beta-MnO2 (P42/mnm): theory against experiment

Thermal expansion at 300 K: calculated: r2SCAN+U, quasi-harmonic to first order 4.7 10⁻⁶/K; a learned potential, quasi-harmonic to first order, on a structure that the potential relaxed and DFT didn't 5.2 10⁻⁶/K; r2SCAN+U 4.8 10⁻⁶/K | measured: 8.53 10⁻⁶/K (powder, 298 to 673 K, high-temperature in situ X-ray diffraction in air)
Lattice constant c: calculated: r²SCAN 2.861 Å; GGA-PBEsol 2.831 Å; HSE 2.856 Å | measured: 2.874 Å (pyrolusite); 2.87 Å (pyrolusite, variable between samples); 2.88 Å (rutile type, X-ray diffraction)
Lattice constant a: calculated: GGA-PBEsol 4.376 Å; r²SCAN 4.383 Å; HSE 4.369 Å | measured: 4.388 Å (pyrolusite, 298 K, X-ray diffraction)
Bulk modulus: calculated: GGA-PBEsol 243 GPa; GGA-PBE 222 GPa; r2SCAN+rVV10 260 GPa; r2SCAN+U 250 GPa; r²SCAN 256 GPa; HSE 263 GPa | measured: 260 GPa (pyrolusite, isothermal)
Band gap: calculated: RPBE 0.00 eV; LDA (VWN) 0.00 eV; GGA-PBEsol 0.00 eV; r2SCAN+rVV10 1.03 eV; PW91 0.00 eV; GGA-PBE 0.34 eV; PBE+U 0.23 eV; HSE 2.15 eV; r2SCANh 1.50 eV; DFT-LDA 0.00 eV; HISS 2.53 eV; r²SCAN 0.38 eV; r2SCAN+SOC 0.28 eV; MS2 0.50 eV | measured: 0.26 eV (β); 0.25 eV (pyrolusite)